DFT results

MACE-MPA-0 (machine-learned potential) predicts that the (110) surface of ZrPbO4 (I41/a) (3.7 Å film) has a γ_surf of 0.68 J/m2.

DFT (r2SCAN) predicts that Rh1 Ti5 Zn4 (P4/mmm) has a d ln M/d ln V of 21.1 and a B of 131 GPa.

r²SCAN+rVV10 predicts that Ac1 Cs1 S4 Sn1 (P2₁/m) has a hull distance of 5 meV per atom, a cohesive energy of 4.45 eV/atom, a crystallographic density D_x of 4.57 g/cm³ and a formation enthalpy with spin-orbit coupling of -1.538 eV/atom.

DFT (r2SCAN) predicts that V_O (q = 0) in Li7 Nb1 O6 (R3) (O-rich growth, Wyckoff site 9b at x = 0.05, y = 0.68, z = 0.1) has an unrelaxed formation energy E_f of 7.02 eV and a ΔM_net of 0.0 μB.

DFT (r2SCAN) predicts that Al1 Fe6 Ga2(112̄0) (P3̄m1) has an E_vac − E_F of 4.70 eV.

r²SCAN+rVV10 predicts that BiAs (bismuth arsenide) (Fm3̄m) has a shortest Bi–As distance of 2.98 Å.

r²SCAN+U gives Ni3OF5 (P1) an elastic modulus c11 of 165 GPa, an elastic modulus c12 of 106 GPa, an elastic modulus c13 of 94.3 GPa, an elastic modulus c22 of 178 GPa, an elastic modulus c23 of 81.0 GPa and an elastic modulus c33 of 206 GPa.

DFT (r2SCAN) gives Mg2 O8 Pt3 (C2/m) an avg. on-site spring constant k of Mg of 142 N/m, an avg. on-site spring constant k of Pt of 712 N/m and an avg. on-site spring constant k of O of 256 N/m.

DFT (r2SCAN) predicts that Ba1 Ga2 Pt1 Zn1 (I4̄m2) has a N(E) within ~0.2 eV of E_F of 0.536 states/eV per atom.

DFT (r2SCAN) gives Co1 In1 La6 (C2/m) a net magnetization of 0.00 μB/atom.

r²SCANh gives Zn2TiO4 (Imma) a formation enthalpy of -2.38 eV/atom. In the lab, Zn2TiO4 (alloy, Fd-3m) shows a formation enthalpy of -1652 kJ/mol (298.15 K, critical compilation of thermochemical measurements).

r²SCAN+SOC gives chalcopyrite-type zinc germanium diphosphide an intrinsic σ/τ at 900 K of 0.0019 ×10¹⁸ per Ω m s.